| crystal | space group | case | lab value | theory | remark | result |
|---|---|---|---|---|---|---|
| yttrium indium telluride YInTe₃ | Ama2, #40 | - | - | HSE06 | - | calculated minimum direct band gap 1.58 eV; calculated SOC-corrected band gap 1.19 eV; calculated E_g^dir (with SOC) 1.28 eV |
| Ba₂CaAg₂CuF₁₄ | C2/c, #15 | - | - | HSE06 | - | calculated band-gap energy 0.90 eV |
| C₆O₂F₄ | P2₁/c, #14 | - | volume = 12.27 Å³/atom (100 K, diffraction) | r2SCAN+rVV10 | - | volume per atom 11.5 Å^3/atom |
| BaMnP | P4/nmm | - | - | SevenNet-0 (machine-learned potential) | - | formation energy -0.66 eV atom⁻¹ |
| Al₃AsSe₃ | Cm, #8 | - | - | r2SCAN+rVV10 and r2SCAN | signs depend on the cell's orientation | piezoelectric coefficient d31 0.6 pC/N; piezoelectric coefficient d32 0.6 pC/N; piezoelectric coefficient d33 -0.2 pC/N; piezoelectric coefficient d35 -2.5 pC/N |
| Pa₄PSe₂S | P2/m, #10 | - | - | HSE06 | - | calculated band-gap energy 0.00 eV |
| Al(OH)2Br·2H2O | C2/c | - | - | r2SCAN+rVV10 | - | Poisson coefficient 0.33; theoretical density 2.28 g/cm3; universal elastic anisotropy index 6.6 |
| Ag2GaAlSe4 | I-4 | Se vacancy | - | HSE06 | - | (0/+2) defect level above the top of the valence band 0.68 eV; (0/+2) defect level below the bottom of the conduction band 1.20 eV; (-1/0) defect level above the top of the valence band 1.57 eV; (-1/0) defect level below the bottom of the conduction band 0.31 eV |
| AcTc₂O₈I | P3̄m1, #164 | - | - | r2SCAN shifted to the HSE06 gap + SOC | - | refractive index perpendicular to the c axis at 589 nm 2.34; n (E ∥ c, λ = 589 nm) 2.30 |
| indium gallium thallium phosphide In₃Ga₂Tl₂P₇ | R3m, #160 | - | - | MS1 | doubtful: it includes the strain energy of another functional's geometry | formation energy -0.12 eV atom⁻¹ |
| Na4IrO5 | P-1 | 193Ir Mössbauer spectrum | - | r2SCAN | - | Ir isomer shift relative to Ir metal 0.79 mm/s |
| Na5ReO6 | C2/m | holes | - | HSE06 + SOC | The holes are so heavy that they may hop rather than move in bands, which the calculation assumes | thermopower S with 1e+18 carriers/cm³ at 300 K 873 uV/K; thermopower S with 1e+19 carriers/cm³ at 300 K 675 uV/K; thermopower S with 1e+20 carriers/cm³ at 300 K 477 uV/K; thermopower S with 1e+21 carriers/cm³ at 300 K 279 uV/K |
| Li8N2Se | I41md | Ce on Li's site, site 4a at 0 0 0.42 | - | r2SCAN with HSE06 band edges | - | number of unpaired spins in charge state +3 0.00; number of unpaired spins in charge state +2 1; number of unpaired spins in charge state +1 2 |
| Bi2Ge2O7 | I-42d | - | - | r2SCAN | - | volume per atom 12.1 Å^3/atom |
| Ga3Al3N4P2 | P-4m2 | - | - | HSE06 | - | calculated widest band gap in the vicinity of the Fermi level 1.295 eV; calculated energy separation between the highest filled and lowest empty states 1.295 eV |
| Pd-In compound PdIn | P2₁3, #198 | - | - | r2SCAN | - | magnitude of C_Q(In) 161 MHz; frequency of the uppermost In NQR line 26.8 MHz |